Computed values

HSE06 run on NaGeTaO5 (C2/c) finished: electronic permittivity = 3.48, refractive index = 1.87, birefringence = 0.128, reflectance below the gap = 0.091, electronic polarisability = 11.1 Å³ per formula unit
r²SCAN + spin-orbit coupling run on TiCoBi (F-43m), conduction electrons (remark: The undoped crystal's own electrons and holes change the coefficient by 10 μV/K or more up to 10¹⁹ per cm³ at 900 K, and the second set's often at heavier doping and lower temperature too. Those values hang on the gap, and on giving electrons and holes the same relaxation time. HSE06 gives these bands a gap of 1.10 eV) finished: Seebeck coefficient at 900 K (doping 1e+18 per cm³) = -68 μV/K, Seebeck coefficient at 900 K (doping 1e+19 per cm³) = -548 μV/K, Seebeck coefficient at 900 K (doping 1e+20 per cm³) = -425 μV/K, Seebeck coefficient at 900 K (doping 1e+21 per cm³) = -231 μV/K
r2SCAN run on La6Ni4RuAl3Sn (P-6m2) finished: reflectance (450 nm) = 53 %, reflectance (550 nm) = 51 %, reflectance (633 nm) = 55 %, reflectance (650 nm) = 56 %
LDA run on L12 FePd3, Au_Pd defect, 1-in-24 replacement finished: density of states within about 0.4 eV of the Fermi level = 1.159 states/eV per atom, spin polarisation near the Fermi level = -55.49 %, largest spin moment on one atom = 3.114 μB
r²SCAN with HSE06 band edges run on Tl3BS3 (P21/m), S_Tl defect, Wyckoff 4f, x = 0.28, y = 0.55, z = 0.67 (remark: further charges may be stable) finished: zero phonon line (hole capture at charge 0) = 0.76 eV, relaxation energy (hole capture at charge 0) = 0.91 eV, mean phonon energy (hole capture at charge 0) = 18 meV, lower bound on the Huang Rhys factor (hole capture at charge 0) = 50.6, classical barrier to nonradiative capture (hole capture at charge 0) = 0.01 eV
r2SCAN run on YNiP (P63/mmc) finished: bulk modulus = 132 GPa
r2SCAN run on Zr2Co (I4/mcm) finished: formation energy = -0.17 eV/atom; vs expt.: formation enthalpy = -79.3 kJ/mol (by direct synthesis calorimetry)
r2SCAN run on GdAg2InO4 (P-3m1) finished: electron mass (in the ab plane) = 0.36 m_e, electron mass (along c) = 0.56 m_e
r²SCAN+rVV10 run on HoHg(100)/WO3(001) (remark: this method failed a lab check: work of separation) finished: work of separation = 4.25 J/m²
r²SCAN+rVV10 run on Ba2AgP (R-3m) finished: rms displacement at 298 K (Ba, c) = 0.133 Å, rms displacement at 298 K (Ba, perpendicular to c) = 0.127 Å, rms displacement at 298 K (Ag, c) = 0.158 Å, rms displacement at 298 K (Ag, perpendicular to c) = 0.207 Å, rms displacement at 298 K (P, c) = 0.155 Å, rms displacement at 298 K (P, perpendicular to c) = 0.119 Å
r2SCAN run on wurtz-stannite Cu2CdSiSe4, uniaxial strain ε = +2% along [100] finished: energy relative to the unstrained cell = 1.943 meV/atom, uniaxial stress, positive in tension = 1.394 GPa
r²SCAN+SOC run on Cu3Au-type VPt3, uniaxial strain ε = -1.5% along [001] finished: calculated band gap = 0.00 eV
r2SCAN run on ZnTe, Cl_Te-P_Te complex (remark: the host may rearrange around Cl_Te–P_Te(-2)) finished: metastable transition level above valence band (-1/-2) = 1.18 eV
r²SCAN+rVV10 run on Ta2Ni(211)/cubic TaN(100) finished: work of separation = 3.50 J/m², shortest distance across = 2.05 Å, contact potential = 1.46 eV
HSE06 run on Ti2Cr2CN3 (Cmm2), uniaxial strain ε = +0.5% along [001] finished: net magnetic moment = 0.00 μB/atom
PBEsol + spin-orbit coupling run on ThRhGa (P-62m) finished: superconducting gap = 0.026 meV, London penetration depth = 73 nm, coherence length = 2100 nm, Sommerfeld coefficient with phonon enhancement = 5.6 mJ/(K² mol of formula units), states of both spins at Fermi level = 0.57 per eV per atom, plasma energy = 3.2 eV
r²SCAN+U+rVV10 run on HgMnI2 (R-3m) finished: sizes of spin moments (with spin-orbit coupling, Mn) = 4.62 μB
r2SCAN run on ZrTi2Rh3 (P4/mmm) finished: net magnetic moment = 0.03 μB/atom
r2SCAN run on BaCa7 (Fm-3m) finished: shear modulus = 8.9 GPa, Young's modulus = 22.4 GPa, Poisson ratio = 0.26, density = 1.89 g/cm³, hydrostatic bulk modulus = 15.5 GPa, universal anisotropy index = 3.6
r2SCAN run on LiIO3 (P63), (0001) biaxial strain, ε = -0.8% finished: energy relative to the unstrained cell = 0.655 meV/atom, mean in-plane stress, positive in tension = -0.997 GPa
r²SCAN+rVV10 with HSE06 band edges run on P63/mmc V2GaC(0001) on P21/c La2SiO5(100) (remark: this method failed a lab check: a barrier's change between two metals on one substrate) finished: electron barrier = 1.32 eV, hole barrier = 4.93 eV
PBEsol run on MAX-phase Mo2GaC finished: shear modulus = 106 GPa, Young's modulus = 272 GPa
r2SCAN run on MnGa2SeS3 (P1) finished: largest spin moment within a sphere = 4.21 μB
r²SCAN+rVV10 run on CdHF (Fmmm) finished: energy above hull = 86 meV/atom, cohesive energy = 2.70 eV/atom, density = 5.32 g/cm³
r²SCAN+rVV10 run on Cs3Rb2InCl6 (C2/m) finished: energy above hull = 61 meV/atom, cohesive energy = 3.27 eV/atom, density = 3.31 g/cm³
r2SCAN run on monoclinic ZrO2 (P21/c), Ti_Zr defect finished: transition level above valence band (+1/0) = -0.24 eV, transition level above valence band (0/-1) = 3.35 eV, transition level above valence band (-1/-2) = 4.25 eV
r2SCAN run on Cu2In (C2/c) finished: lattice constant a = 8.103 Å, lattice constant b = 4.821 Å, lattice constant c = 5.452 Å, density = 9.056 g/cm³, mean distance to the nearest neighbour = 2.619 Å, β of the conventional cell = 123.6 °
r²SCAN + spin-orbit coupling run on KCu3Te2 (C2/m), conduction electrons (remark: The undoped crystal's own electrons and holes change the coefficient by 10 μV/K or more up to 10¹⁸ per cm³ at 900 K, and the second set's often at heavier doping and lower temperature too. Those values hang on the gap, and on giving electrons and holes the same relaxation time. r2SCAN usually makes a gap too narrow. HSE06 gives these bands a gap of 1.28 eV) finished: Seebeck coefficient at 900 K (doping 1e+18 per cm³) = -471 μV/K, Seebeck coefficient at 900 K (doping 1e+19 per cm³) = -389 μV/K, Seebeck coefficient at 900 K (doping 1e+20 per cm³) = -229 μV/K, Seebeck coefficient at 900 K (doping 1e+21 per cm³) = -87 μV/K
r²SCAN, at 300 K with vibrations run on NaN3 (I4/mcm) finished: volume at 300 K with vibrations by r2SCAN = 13.10 Å³ per atom
r2SCAN run on TaFeRuAl (F-43m) finished: static dielectric constant = 50.5
r2SCAN run on WFeB4 (P-6m2) finished: mean Bader charge (W) = 0.98 e, mean Bader charge (Fe) = 0.50 e, mean Bader charge (B) = -0.37 e
PET-OMat-S (machine-learned potential) run on InAl4N2Sb3 (R3m) finished: volume = 22.4 Å³/atom